PtScSr (space group #129) by DFT-r2SCAN -> real permittivity ε′ at 633 nm -5.9, optical dielectric constant (imaginary part, 633 nm) 14
BaGa₂Mg₂Pd₂ (space group #166) by DFT-r2SCAN -> spin polarization at the Fermi level 10 %
B₃InN₂P₂ (space group #25), +3% (010) biaxial strain, out-of-plane dimension fixed by r2SCAN+rVV10 -> median optical transition energy 2.308 eV, E(ε) − E(0) 42.38 meV/atom, mean in-plane stress (negative in compression) 15.11 GPa
AuW (space group #221) by DFT-PBEsol -> volume per atom 16 Å³ per atom
Sr5(PO4)3(OH) (space group P63) by DFT-r2SCAN -> mean Bader effective charge Q_B of Sr 1.68 e, mean Bader effective charge Q_B of H 0.52 e, mean Bader effective charge Q_B of P 3.86 e, mean Bader effective charge Q_B of O -1.58 e
BrF₄SiY (space group #11) by an independent-particle absorption spectrum (r2SCAN, shifted to HSE06's gap) -> computed absorption onset relative to the band gap 0.00 eV, birefringence (λ = 589 nm) 0.408, index of refraction at 589 nm 1.70
Sn₂Y₆Zn (space group #189) by DFT-r2SCAN -> compression modulus 59 GPa
(010)-oriented Sc₆Se₅Zn surface (space group #12), film 5.7 angstroms in thickness by DFT-r2SCAN -> mean distance to the closest neighbouring atom 2.633 angstrom, vertical distance between the film's topmost and bottommost nuclei 4.018 angstrom, separation of the closest pair of atoms 2.524 angstrom
Cs2VI5Cl (space group Cm) by r2SCAN+U+rVV10 -> V spin moment magnitude (with SOC) 1.66 μB, I spin moment magnitude (with SOC) 0.08 μB, total spin moment (SOC included) 1.43 μB per formula unit
CsCu₃O₂ (space group #164) by r2SCAN+U -> magnetization M 0.0 Bohr magnetons per atom
BiS₆Te₂ (space group #12) by vdW-DF-cx -> ρ 5.02 g/cm³, signed distance to the hull of all other phases (positive above) 95 meV/atom, Fermi-level density of states 0.60 per eV per atom
wulfenite (PbMoO4) (space group I41/a), temperature: 300 by r2SCAN+U -> phonon thermal conductivity in the c direction at room temperature from the BTE with r2SCAN+U force constants 1.19 W m⁻¹ K⁻¹; vs measured: thermal conductivity = 1.5 W/(m K) (along c)
O₄Sc₂Sr (space group #15) by DFT-r2SCAN -> single-crystal elastic constant C11 267 GPa, single-crystal elastic constant C12 108 GPa, single-crystal elastic constant C13 77.0 GPa, single-crystal elastic constant C22 217 GPa, single-crystal elastic constant C23 63.9 GPa, single-crystal elastic constant C33 242 GPa
Sc4SeS3 (space group Cmmm) by the RPA on formation and cohesion (on r2SCAN's orbitals) -> cohesive energy in the random-phase approximation 5.26 eV per atom, energy of formation from the elements within the RPA -1.97 eV per atom
Zn4InGaO7 (space group P63/mmc), +3% uniaxial strain along [1-100], other dimensions held by DFT-PBEsol -> lowest optical-branch frequency at the BZ center (negative for an imaginary mode) 25.88 cm^-1
CuMg₅Rh₄ (space group #123) by DFT-r2SCAN -> compression modulus 115 GPa
AlCo₂Hf₂ (space group #71) by DFT-r2SCAN -> Co spin moment magnitude (with SOC) 0.37 μB
YZnZr (space group #63), neutral Ar interstitial defect (Arᵢ), 36-atom supercell, referenced to the pure elements by DFT-r2SCAN -> formation energy 4.9 eV
Sr2GeI2 (space group P21/m), temperature: 600, bands: hse06, carriers: holes, doping: 19 by AMSET without the carriers' screening of phonons (r2SCAN's bands fitted to HSE06's, with spin-orbit coupling) -> μ_h (AMSET, 600 K) 3 cm2/V·s, hole drift mobility along the second-best axis at T = 600 K from AMSET 2 cm2/V·s, relative contribution of polar optical phonons to hole scattering in the pure crystal at 600 K 94 %, hole POP scattering rate at 600 K (undoped crystal) 423.6 per ps, μ_h (p = 10¹⁹ cm⁻³, 600 K, AMSET) 2 cm2/V·s, AMSET-predicted p-type electrical conductivity at a carrier density of 10¹⁹ cm⁻³ and T = 600 K 4 S/cm
GaLaOS₂ (space group #57) by DFT-r2SCAN -> E_g (r2SCAN, no SOC) 2.33 eV; vs measured: band gap = 3.0 eV (diffuse reflectance)
O₃RuSr (space group #140), -1% uniaxial deformation along [001] by MACE-MPA-0 (machine-learned potential) -> volume per atom 13 Å³ per atom; vs measured: unstrained O3RuSr (Pnma): volume = 12.08 Å³/atom (diffraction)
CdP₂ (space group #98) by r2SCAN with spin–orbit coupling (remark: The undoped crystal's own electrons and holes change the coefficient by 10 μV/K or more up to 10¹⁸ per cm³ at 900 K, and the second set's often at heavier doping and lower temperature too. Those values hang on the gap, and on giving electrons and holes the same relaxation time. r2SCAN usually makes a gap too narrow. HSE06 gives these bands a gap of 1.36 eV) -> intrinsic Seebeck coefficient at 600 K with DOS scattering -593 uV/K, intrinsic Seebeck coefficient at 900 K with DOS scattering -421 uV/K
Br₄InKRb₂ (space group #10) by r2SCAN+rVV10 -> EFG tensor eigenvalue V_zz for K 0.34 ×10²¹ V/m², EFG asymmetry parameter η at the K site 0.03, magnitude of e²qQ/h at the K site 0.496 MHz, highest K NQR frequency 0.248 MHz, EFG tensor eigenvalue V_zz for In 0.47 ×10²¹ V/m², EFG asymmetry parameter η at the In site 0.82
AlCa₂GaO₅ (space group #46) by DFT-r2SCAN (remark: signs depend on the cell's orientation) -> piezoelectric tensor component e15 -0.37 C/m², piezoelectric tensor component e24 -0.01 C/m², piezoelectric tensor component e31 -0.58 C/m², piezoelectric tensor component e32 -0.18 C/m², piezoelectric tensor component e33 0.76 C/m²
Al₃AsGaN₃ (space group #156), (0001) plane strained biaxially by -0.8% by DFT-r2SCAN -> DOS within ~0.2 eV of E_F 0.099 states/eV per atom, E(ε) − E(0) 1.677 meV/atom
BaPtSn₃ (space group #107) by DFT-r2SCAN -> DOS at the Fermi level (SOC included) 0.32 per eV per atom
monoclinic Cl₃CsSn by r2SCAN+rVV10 and r2SCAN -> Fröhlich coupling constant α for electrons 3.98, polaron binding energy for electrons 94 meV, electron effective mass including polaronic renormalisation 2.2 m₀, Fröhlich polaron coupling constant for holes 5.77, mean longitudinal optical phonon energy 23 meV
C6I2F4 (space group P21/c) by r2SCAN+rVV10 -> C 2p orbital occupancy per atom 2.3, centroid of the occupied C 2p PDOS (E_VBM = 0) -5.69 eV, I 5p orbital occupancy per atom 4.8, centroid of the occupied I 5p PDOS (E_VBM = 0) -1.80 eV, F 2p orbital occupancy per atom 5.2, centroid of the occupied F 2p PDOS (E_VBM = 0) -6.37 eV
IrMgRh₆ (space group #225) by DFT-r2SCAN -> computed band gap in the presence of spin-orbit coupling 0.00 eV
RbS₄SrTa (space group #62) by r2SCAN+rVV10 -> ρ 4.16 g/cm³, signed distance to the hull of all other phases (positive above) -8 meV/atom, E_coh 5.02 eV per atom
(010)-oriented BiK₂Sn surface (space group #57), K-terminated, with Bi beneath by r2SCAN+rVV10 -> mean tensile surface stress (τ_11 + τ_22)/2 0.2 N/m
α-AgGaO₂ (space group #166), native Ga interstitial (Gaᵢ) by r2SCAN with HSE06 band edges (remark: further charges may be stable) -> emission FWHM at room temperature for electron capture in charge state +2 0.35 eV